Simulation summary

Formula & Symmetry & Case & Theory & Result & experiment \\
\hline
alpha-PtO2 & P-3m1 & sheet, 2 layers & SevenNet-l3i5+D3(BJ) (machine-learned potential) & energy of cleavage 0.70 J/m2 & - \\
tantalum vanadium nitride TaVN₂ & P6̄ & - & PET-OMAD-S (machine-learned potential) & VRH shear modulus G 163.0 GPa; Hill Young's modulus EH 413.5 GPa; elastic modulus C11 484.1 GPa; elastic modulus C12 231.9 GPa; elastic modulus C13 152.2 GPa; elastic modulus C33 640.1 GPa & - \\
NaBF₄ & I4₁/a & temperature: 300 & Boltzmann equation in r2SCAN & mean relative phonon linewidth at 300 K (BTE, r2SCAN) 9.1 % & - \\
CuBiAsCl & P3m1 & - & DFT-LDA & frequency of the lowest Γ-point optical mode (negative values denote imaginary frequencies) 31.92 cm^-1 & - \\
CsPbSb & P63mc & - & r2SCAN+rVV10 & volume per atom 42.0 Å³ per atom & - \\
Li & Im-3m & started as bcc & DFT (r2SCAN) & near-Fermi-level density of states (DOS, window half-width ≈ 0.4 eV) 0.442 states/eV per atom; orientationally averaged unscreened plasma frequency 6.955 eV; mean ρ0 × λ over crystal directions 9.684 10⁻¹⁶ Ω m² & plasma energy 6.4 eV (by fitting optical data) \\
rock-salt CaSe & Fm3̄m & -1% biaxial strain in the (001) plane & PET-OMat-S (machine-learned potential) & mean κ_lat (T = 300 K) 13.95 W/mK; in-plane (⊥ c) lattice thermal conductivity at 300 K 14.62 W/mK; c-axis lattice thermal conductivity at 300 K 12.59 W/mK; orientation-averaged phonon thermal conductivity at 300 K for isotopically pure material 15.15 W/mK & - \\
rock-salt NaI & - & +2.4% biaxial strain in the (001) plane & MACE-MPA-0 (machine-learned potential) & volume per atom 36.1 Å³ per atom & unstrained NaI (Fm-3m): volume 33.90 Å³/atom (diffraction) \\